First-principles data

sylvite (KCl) by LDA -> atomic volume 27.8 Å³/atom; vs experimental value: volume = 30.94 Å³/atom (diffraction)
Rb1 Se3 Ta1 in Cmc2$_{1}$, no. 36 by r2SCAN+rVV10 -> atomic volume 28.4 Å³/atom
B2 LuAu by MACE-MPA-0 (machine-learned potential) -> atomic volume 22.0 Å³/atom; vs experimental value: volume = 21.35 Å³/atom (diffraction)
Ca1 Ge1 P2 S6 in R3, no. 146 by r2SCAN+rVV10 -> atomic volume 23.0 Å³/atom
Ge1 Nb1 O4 in I4$_{1}$/a, no. 88 by r2SCAN+rVV10 -> atomic volume 10.0 Å³/atom
Cr1 H3 Rb1 in P6$_{3}$/mmc, no. 194 by r2SCAN+rVV10 -> atomic volume 15.9 Å³/atom
Bi1 Te2 Tl1 in R-3m, no. 166 by optB88-vdW -> atomic volume 36.9 Å³/atom
Cu2 Pt1 W1 in P4/mmm, no. 123 by GGA-PBEsol -> atomic volume 13.5 Å³/atom
Be2 F8 Zr1 in I-4m2, no. 119 by r²SCAN -> atomic volume 11.2 Å³/atom
rock salt ScAs in Fm-3m, no. 225, at 5 GPa by r²SCAN -> atomic volume 19.6 Å³/atom; vs experimental value: ScAs (Fm-3m) at ambient pressure: volume = 20.39 Å³/atom (diffraction)
Ca1 Cd2 Sb2 in P-3m1, no. 164 by r2SCAN+rVV10 -> atomic volume 28.4 Å³/atom; vs experimental value: volume = 28.44 Å³/atom (diffraction)
Sn2OF2 in C2/m by r2SCAN+rVV10 -> atomic volume 18.0 Å³/atom; vs experimental value: volume = 18.87 Å³/atom (diffraction)